First-principles data

matlockite-type BaBrF by r2SCAN+rVV10 => calculated smallest direct gap 5.31 eV; vs lab value: band gap 8.3 eV (excitation spectrum threshold)
Rb2CuVS4 (Fddd), on the r2SCAN+rVV10 structure by HSE06 with spin-orbit coupling => calculated smallest direct gap 2.59 eV
cubic Cs2Zn3Sn2 (No. 199) by HSE06 hybrid DFT => calculated smallest direct gap 0.77 eV, calculated energy gap including spin-orbit interaction 0.74 eV, D_calc 4.15 g/cm3, signed distance to the hull of all other phases (positive above) 122 meV atom⁻¹
trigonal Ca3Ga3TaSi2O14 (No. 150) by optB88-vdW => calculated smallest direct gap 4.09 eV
monoclinic Ca5Si2N6 (No. 12) by GW (G0W0 from r2SCAN) => calculated smallest direct gap 4.36 eV, quasiparticle renormalization factor Z at the VBM 0.77, CBM quasiparticle weight Z 0.82
monoclinic Rb2NdSmS4 (No. 10) by HSE06 hybrid DFT (remark: 4f levels left out) => calculated smallest direct gap 3.12 eV
cubic Rb2CuScCl6 (No. 225) by HSE06 hybrid DFT => calculated smallest direct gap 3.75 eV, calculated energy gap including spin-orbit interaction 3.67 eV
rhombohedral LiTaTeO6 (No. 146) by HSE06 hybrid DFT => calculated smallest direct gap 4.72 eV, D_calc 6.71 g/cm3, signed distance to the hull of all other phases (positive above) -17 meV atom⁻¹